compound  space group  case  functional  remark  result  expt.
Cr (110)/HfC (001) stack  -  -  r2SCAN+rVV10  -  work of separation 3.07 J/m²; work of adhesion (at most twice the metal's surface energy) 3.07 J/m²; contact angle 91.1 degrees; spacing 1.74 Å  -
Pt4 S2 Se5 Te1  P3m1, trigonal  +1.5% biaxial strain in (0001), no Poisson relaxation  rVV10  -  lowest optical phonon at the zone centre (negative if imaginary) 20.51 cm⁻¹  -
Ba1 Ca3 N2 Sb2 Sr2  Fmmm, orthorhombic  -  r2SCAN  -  formation energy -1.15 eV/atom  -
Y4Bi3  I-43d  -  r2SCAN  -  magnon bandwidth 970 meV  -
alpha-silicon nitride  P31c, trigonal  Cr replacing Si (CrSi), 6c (0.08, 0.51, 0)  r2SCAN with HSE06 band edges  -  transition level above valence band (-1/-2) 4.86 eV; transition level below conduction band (-1/-2) 1.27 eV  -
Bi2Te3  P-3m1  -  r2SCAN+rVV10  -  volume 35.6 Å³/atom  Bi2Te3 (R-3m): volume 33.95 Å³/atom (diffraction)
LaYIrGa  Amm2  -  r2SCAN  -  permittivity at 633 nm (ε1) -1.3; permittivity at 633 nm (ε2) 17  -
cadmium zinc telluride (Cd7ZnTe8)  F-43m, cubic  Ni replacing Zn (NiZn)  r2SCAN+rVV10 with HSE06 band edges  -  transition level above valence band (+1/0) 0.06 eV; transition level below conduction band (+1/0) 1.55 eV; transition level above valence band (0/-1) 1.12 eV; transition level below conduction band (0/-1) 0.48 eV  -
lanthanum ruthenium germanide (LaRuGe3)  I4mm, tetragonal  -  r2SCAN  -  resistivity at 300 K (a) 34 μΩ cm; resistivity at 300 K (c) 20 μΩ cm  -
hafnium silicate  I41/amd, tetragonal  Y replacing Hf paired with an O monovacancy (YHf–VO)  HSE06  -  binding energy (positive if they attract) (Y_Hf(-1) + v_O(+2) → Y_Hf–v_O(+1)) 0.98 eV; binding energy (positive if they attract) (Y_Hf(-1) + v_O(0) → Y_Hf–v_O(-1)) 0.34 eV; binding energy (positive if they attract) (Y_Hf(-1) + v_O(-1) → Y_Hf–v_O(-2)) -0.18 eV; binding energy (positive if they attract) (Y_Hf(-1) + v_O(-2) → Y_Hf–v_O(-3)) -0.98 eV  -
Ag2Cu2O3  I41/amd  -  r2SCAN+U  -  density 6.99 g/cm³; energy above competing phases -1 meV/atom  -
As4 S3 Sc8  C2/m, monoclinic  -  r2SCAN  -  electrons per atom (filled shells, S 3p) 4.8; band centre from the Fermi level (filled shells, S 3p) -5.26 eV  -
Mg2CdS3  C2/m  -  a hybrid's calculation of manganese's light (HSE06 ΔSCF on r2SCAN+U's structure, scaled to measurement)  -  energy of Mn²⁺'s emission 1.84 eV  -
melt-quenched amorphous PTeSe (atomic ratio P:Te:Se = 13:76:11)  -  -  r2SCAN+rVV10  a learned potential made the glass  harmonic heat capacity (100 K) 0.179 J/(g K); harmonic heat capacity (150 K) 0.200 J/(g K); harmonic heat capacity (200 K) 0.210 J/(g K); harmonic heat capacity (250 K) 0.215 J/(g K); harmonic heat capacity (300 K) 0.219 J/(g K); harmonic heat capacity (400 K) 0.222 J/(g K)  -
B4NAs3  Amm2  -  GFN1-xTB (tight binding)  -  lowest optical phonon at the zone centre (negative if imaginary) 59.25 cm⁻¹  -
molybdenum dioxide  I4/m, tetragonal  -  r2SCAN+U  -  volume 14.7 Å³/atom  MoO2 (P21/c): volume 10.96 Å³/atom (diffraction)
SrSiF6  R-3  -  sX-LDA  -  onset of strong absorption (10 per μm) 11.11 eV; reflectance at 589 nm 2.391 %; refractive index at 589 nm 1.366; extinction coefficient at 589 nm 0.000; refractive index at 193 nm 1.408; extinction coefficient at 193 nm 0.000  -
C20H20CoN6O10  P-1  -  r2SCAN+rVV10  -  other spins edge below the valence band top 0.38 eV; other spins edge above the conduction band bottom 0.00 eV  -
Cu2 Hg1 S2 Se2 Si1  Fmm2, orthorhombic  N replacing Se (NSe)  r2SCAN with HSE06 band edges  further charges may be stable  zero phonon line (electron capture at charge 0) 0.87 eV; relaxation energy (electron capture at charge 0) 0.16 eV; mean phonon energy (electron capture at charge 0) 35 meV; classical barrier to nonradiative capture (electron capture at charge 0) 0.79 eV; emission peak if radiative (electron capture at charge 0) 0.71 eV; emission width at 300 K (electron capture at charge 0) 0.23 eV  -
CuFe5O8  F-43m  at 300 K  r2SCAN+U  -  cubic forces at classical thermal displacements percent of harmonic 18; four phonon percent of heat carrying phonons scattering 9; tunnelling percent of conductivity 5  -
strontium platinum germanide (SrPt5Ge2)  Immm, orthorhombic  -  r2SCAN  -  elastic constant (C11) 205 GPa; elastic constant (C12) 114 GPa; elastic constant (C13) 118 GPa; elastic constant (C22) 330 GPa; elastic constant (C23) 119 GPa; elastic constant (C33) 219 GPa  -
magnesium cadmium sulfide (MgCdS2)  R3m, rhombohedral  +1% [0001] uniaxial strain  revTPSS  -  energy relative to the unstrained cell 0.473 meV/atom; uniaxial stress, positive in tension 0.674 GPa  -
CaSi2  I41/amd  (001) surface, ending in half a plane of Si over Si  r2SCAN  -  work function 5.39 eV  -
Mg-Zn-In compound Mg2ZnIn  I4/mmm, tetragonal  -  r2SCAN  -  colour CIELAB (L*) 92; colour CIELAB (a*) -3; colour CIELAB (b*) -3; colour CIELAB (C*) 4  -
LaBO3  Pnma  at 600 K  r2SCAN  -  lattice thermal conductivity 2.2 W/(m K); isotopically pure lattice thermal conductivity 2.4 W/(m K); lattice thermal conductivity in 100 nm grains 2.0 W/(m K); lattice thermal diffusivity 0.78 mm²/s; isochoric heat capacity 2.87 MJ/(m³ K); heat capacity weighted anharmonic linewidth percent of frequency 4.8  -
Na-Au compound NaAu2  Fd-3m, cubic  (110) face, half a layer of Au termination above NaAu  r2SCAN  -  work function 4.01 eV  -
lithium lanthanum gold oxide (LiLa4AuO8)  Cmmm, orthorhombic  -  r2SCAN  -  rms displacement along one axis at 298 K (Li) 0.125 Å; rms displacement along one axis at 298 K (La) 0.069 Å; rms displacement along one axis at 298 K (Au) 0.066 Å; rms displacement along one axis at 298 K (O) 0.089 Å  -
F1 Mg1 Sb1 Sr1  P4/nmm, tetragonal  Li replacing Mg (LiMg), growth conditions giving the lowest defect formation energy  r2SCAN with HSE06 band edges  -  formation energy with Fermi level at valence band top (charge 0) 0.74 eV; formation energy with Fermi level at valence band top (charge -1) 0.78 eV  -
silver gallium molybdenum oxide (AgGaMo2O8)  P-3m1, trigonal  -  r2SCAN  has imaginary modes; without LO-TO splitting  highest zone-center phonon frequency 990 cm-1  -
Mg-Pd-Al compound MgPd3Al6  P21/m, monoclinic  -  r2SCAN  -  field gradient Vzz (Mg) -1.43 ×10²¹ V/m²; field gradient's asymmetry (Mg) 0.04; quadrupole coupling size (Mg) 6.90 MHz; highest NQR line (Mg) 2.07 MHz  -
P63/mmc C(0001) on P312 SrGeTeO6(11-22)  -  -  r2SCAN+rVV10  this method failed a lab check: work of separation  work of separation 0.240 J/m²  -
bismuth gallium iridium sulfide (BiGaIr2S6)  P21/m, monoclinic  Ir monovacancy (VIr), Wyckoff position 2e (0.25, 0.25, 0.75), at the chemical potential limit most favorable to the defect  r2SCAN with HSE06 band edges  -  formation energy with Fermi level at valence band top (charge +1) 2.29 eV; formation energy with Fermi level at valence band top (charge -3) 3.54 eV  -